crystal; symmetry; case; functional; remark; calculated band gap [eV]; experiment
CaMgZnAl; #216; -; WC; -; 0.00; -
Hf2ZrO3; #189; -; HSE06; -; 0.18; -
BaO; P63/mmc; -; r2SCAN; -; 2.74; BaO (Fm-3m): band gap 3.95 eV
MnScAlS2Se2; #1; -; PBEsol+SOC; -; 1.50; -
Ti3Fe8Si; R3m; -; HSE06; -; 0.00; -
YbAtF; P4/nmm; -; HSE06; -; 2.63; -
Hg2Cd4S3Se3; #156; +0.8% biaxial strain in the (0001) plane; B3LYP; -; 1.23; -
C6H10N3O6PZn; #2; -; HSE06; -; 6.00; -
BaCe2AgS5; #140; -; HSE06; HSE06 closes the semilocal gap, though in our runs on magnetic salts it nearly always widened so narrow a gap, so its electrons may have settled in another state; 0.00; -
La4YN5; #79; -; HSE06; -; 1.02; -
CoPtN; #166; -; HSE06; -; 0.00; -
AgZn2AlS4; #121; on the lattice of NaZn2AlS4; HSE06; -; 2.90; -
SrO2; Pa-3; -; HSE06; -; 5.18; -
Na2Sr2(SO4)3; I213; -; HSE06; -; 7.13; -
Cu2TeS3; Cc; -; r2SCAN; -; 0.85; -
CdMoTeO6; P-421m; -; HSE06; -; 4.32; band gap 3.59 eV (tetragonal)
CuIn4AlTe8; #111; -; B3LYP; -; 1.40; -
Rb2SnBr2Cl2; #139; -; HSE06; -; 1.91; -
bcc molybdenum; -; -0.8% biaxial strain in the (111) plane; HSE06; -; 0.00; unstrained Mo (Im-3m): band gap 0 eV (a metal, no gap)
K3Zn2FeF9; #12; -; HSE06; -; 3.40; -
Ca4ZnCu5In2; Amm2; -; r2SCAN; -; 0.00; -
Ta2NbCN2; Ama2; on the lattice of Ta2VCN2; LDA; -; 0.00; -
Co3Ti3Te2O16; #8; -; HSE06; -; 1.69; -
Ba7Ti2Ta4O21; #166; -; r2SCAN; -; 3.34; -